Formula  Symmetry  System  Theory  Remark  Highest zone-center phonon [cm-1]  experimental value
titanium trisulfide (TiS<sub>3</sub>)  Cmcm, No. 63  +1.5% (010) biaxial strain, out-of-plane dimension fixed  r²SCAN+D3(BJ)  without LO-TO splitting  573  unstrained TiS3 (monoclinic, P21/m): highest zone-centre phonon = 556 cm⁻¹ (300 K, Raman spectroscopy)
Al4S4BrClI2  P1  -  rVV10  without LO-TO splitting  519  -
NiAgRh<sub>5</sub>  R3m, No. 160  -  PET-OMat-S (machine-learned potential)  without LO-TO splitting  242  -
ThHf<sub>2</sub>O<sub>6</sub>  P2<sub>1</sub>/c, No. 14  -  DFT (r2SCAN)  without LO-TO splitting  750  -
Zn2TaN3  Cmc21  -  DFT (r2SCAN)  without LO-TO splitting  845  -
CeNi<sub>2</sub>In  Fm-3m, No. 225  -  optPBE-vdW  without LO-TO splitting  147  -
AgH4C2N3Se2  P21/c  -  r²SCAN+D3(BJ)  without LO-TO splitting  3570  -
tantalum(V) oxide (Ta<sub>2</sub>O<sub>5</sub>)  Pmmn, No. 59  -  DFT (r2SCAN)  without LO-TO splitting  1005  -